Calculated properties

ordered Sr₀.₇₅Ca₀.₂₅S (Pm3̄m) by GGA-PBEsol => V/N 26 Å³/atom
inverse perovskite Sc₃InN by PET-MAD-S 1.6 (machine-learned potential) => V/N 18 Å³/atom [experiment: volume = 17.60 Å³/atom (diffraction)]
silver aluminum disulfide (R3̄m) by r2SCAN+rVV10 => V/N 17 Å³/atom [experiment: AgAlS2 (P3m1): volume = 18.14 Å³/atom (diffraction)]
ZnAl2S4 (Fd-3m) by DFT-LDA => V/N 17 Å³/atom [experiment: volume = 17.88 Å³/atom (diffraction)]
Ba2Fe4Cr2O11 (R3) by r2SCAN+U => V/N 14 Å³/atom
CsKO (P4/nmm) by r2SCAN+rVV10 => V/N 24 Å³/atom
RbCr₃O₈ (P3̄) by r2SCAN+U => V/N 15 Å³/atom
RhBC₂N₂ (P4̄m2) by r²SCAN => V/N 9 Å³/atom